Calculated properties

When tetragonal Li₂Mg₂SbBi in #99 is calculated with DFT-HSE06, the lattice constant a is 4.526 Å, the lattice constant c is 7.218 Å, the density is 4.416 g/cm³ and the mean distance to the nearest neighbour is 2.846 Å.
We ran r2SCANh on cubic ammonium chloride (NH₄Cl) in #215 and found that its lattice constant a is 3.831 Å.
Experiment gives BaMg2Pd (Cmcm) a = 4.446, b = 11.747, c = 8.276 Å (single crystal, single-crystal X-ray diffraction, on the paper's own axes). We ran DFT-r2SCAN on orthorhombic BaMg₂Pd in #63 and found that its lattice constant a is 4.496 Å, its lattice constant b is 11.87 Å, its lattice constant c is 8.190 Å, its density is 4.443 g/cm³ and its mean distance to the nearest neighbour is 2.891 Å.
When rhombohedral In₃Al₂N₄As in #160 is calculated with DFT-r2SCAN, the lattice constant a is 3.519 Å, the lattice constant c is 43.77 Å, the density is 5.617 g/cm³, the mean distance to the nearest neighbour is 2.048 Å and the shortest distance between two atoms is 1.850 Å.
When tetragonal Co₄PtPd₂Ni₃ in #99 (at p = 15 GPa) is calculated with DFT-PBEsol, the lattice constant a is 2.539 Å, the lattice constant c is 17.39 Å, the density is 12.14 g/cm³, the mean distance to the nearest neighbour is 2.438 Å, the shortest distance from Pt to its first shell of neighbours is 2.539 Å and the longest distance from Pt to its first shell of neighbours is 2.764 Å.
Measurements on Ga2O3 (monoclinic beta, C2/m) find a = 12.21, b = 3.04, c = 5.8 Å (on the paper's own axes). Measurements on unstrained Ga2O3 (β, C2/m) find a density of 5.863 g/cm³. We ran DFT-r2SCAN on monoclinic gallium(III) oxide ((100) plane strained biaxially by -2.4%) and found that its lattice constant a is 12.56 Å, its lattice constant b is 2.966 Å, its lattice constant c is 5.669 Å, its density is 6.045 g/cm³, its mean distance to the nearest neighbour is 1.849 Å and its shortest distance from O to its first shell of neighbours is 1.822 Å.
In the lab, Sr2Cu2CoO2S2 (I4/mmm) shows a = 3.991, c = 17.716 Å (298 K, time-of-flight neutron powder diffraction). When tetragonal Sr₂Cu₂CoO₂S₂ in #139 is calculated with DFT-PBEsol, the lattice constant a is 3.792 Å, the lattice constant c is 18.65 Å, the density is 5.663 g/cm³ and the mean distance to the nearest neighbour is 2.258 Å.
We ran r2SCAN+D3(BJ) on monoclinic C₇H₃F₂N in #11 (at p = 2 GPa) and found that its lattice constant a is 3.498 Å, its lattice constant b is 7.309 Å, its lattice constant c is 10.21 Å, its density is 1.770 g/cm³, its mean distance to the nearest neighbour is 1.195 Å and its shortest distance from N to its first shell of neighbours is 1.156 Å.
In experiments on Tl2ZnF4 (I4/mmm), a = 4.105, c = 14.1 Å (K2NiF4 type). We ran DFT-r2SCAN on tetragonal Tl₂ZnF₄ in #139 and found that its lattice constant a is 4.099 Å, its lattice constant c is 13.96 Å, its density is 7.791 g/cm³ and its mean distance to the nearest neighbour is 2.268 Å.
When monoclinic Mg₃ZnAl in #12 is calculated with DFT-r2SCAN, the lattice constant a is 10.43 Å, the lattice constant b is 4.534 Å, the lattice constant c is 8.442 Å, the density is 2.757 g/cm³, the mean distance to the nearest neighbour is 2.743 Å and the β of the conventional cell is 93.84 °.
When YNbO4 (β-fergusonite, C2/c) is measured, the density is 5.57 g/cm³ (calculated from cell). We ran DFT-HSE06 on monoclinic yttrium niobate (YNbO₄) in #13 and found that its lattice constant a is 5.095 Å, its lattice constant b is 5.434 Å, its lattice constant c is 5.294 Å, its density is 5.599 g/cm³, its mean distance to the nearest neighbour is 1.959 Å and its β of the conventional cell is 95.97 °.
We ran DFT-r2SCAN on hexagonal Ti₂PtCuAl₂ in #187 (uniaxially strained by -0.8% along [11̄00]) and found that its lattice constant a is 4.322 Å, its lattice constant c is 5.500 Å, its density is 7.580 g/cm³, its mean distance to the nearest neighbour is 2.575 Å, its shortest distance from Al to its first shell of neighbours is 2.492 Å and its longest distance from Al to its first shell of neighbours is 2.863 Å.
Experiment gives LiF (Fm-3m) a = 4.02 Å (X-ray diffraction). When lithium fluoride (LiF) is calculated with RPBE, the lattice constant a is 4.158 Å.
When monoclinic Ta₂V₂CN in #6 is calculated with DFT-r2SCAN, the lattice constant a is 4.670 Å, the lattice constant b is 3.004 Å, the lattice constant c is 5.200 Å, the density is 11.15 g/cm³, the mean distance to the nearest neighbour is 2.072 Å and the β of the conventional cell is 90.10 °.
We ran DFT-r2SCAN on tetragonal AgAl₃As₂Se₂ in #115 and found that its lattice constant a is 3.991 Å and its lattice constant c is 11.95 Å.
When tetragonal NiCuZnAl in #99 is calculated with DFT-r2SCAN, the lattice constant a is 2.892 Å and the lattice constant c is 5.807 Å.
When orthorhombic AlSi₂O₆ in #21 is calculated with DFT-r2SCAN, the lattice constant a is 5.073 Å, the lattice constant b is 9.132 Å and the lattice constant c is 5.779 Å.
When Sn(Fe) in full-Heusler MnFe₂Si (1 out of 16) is calculated with DFT-PBEsol, the lattice constant a is 5.589 Å, the mean distance from the doped site to its 8 nearest neighbours is 2.561 Å and the change in volume per atom is 3.730 %.
When hexagonal ordered Hg₀.₅Zn₀.₅S₀.₅Se₀.₅ in #186 is calculated with DFT-HSE06, the lattice constant a is 4.108 Å, the lattice constant c is 13.42 Å, the density is 6.385 g/cm³ and the mean distance to the nearest neighbour is 2.430 Å.
We ran DFT-r2SCAN on monoclinic KRbMgZn₂Se₄ in #8 and found that its lattice constant a is 15.73 Å, its lattice constant b is 3.999 Å, its lattice constant c is 7.816 Å, its density is 4.236 g/cm³, its mean distance to the nearest neighbour is 2.686 Å and its β of the conventional cell is 108.3 °.
Measurements on SmPO4 (P21/c) find b = 6.89 Å (powder X-ray diffraction, on the paper's own axes). When SmPO4 in P21/c is calculated with r2SCAN+rVV10, the lattice constant a is 6.331 Å, the lattice constant b is 6.872 Å, the lattice constant c is 8.027 Å and the cell angle β is 126.26 degrees.
We ran DFT-PBE on Pd2HfGa in Fm-3m and found that its lattice constant a is 6.427 Å.
When K4Ag3AuZr2S8 in C2 (+1.6% uniaxial strain along [001]) is calculated with DFT-PBEsol, the lattice constant a is 11.82 Å, the lattice constant b is 11.87 Å, the lattice constant c is 7.233 Å, the density is 4.047 g/cm³, the mean distance to the nearest neighbour is 2.660 Å and the shortest distance from S to its first shell of neighbours is 2.417 Å.
Measurements on CoBr2 (P-3m1) find a = 3.7, c = 6.13 Å (CdI2 type (C6)). We ran DFT-PBE on CoBr2 in P-3m1 and found that its lattice constant a is 3.763 Å and its lattice constant c is 7.009 Å.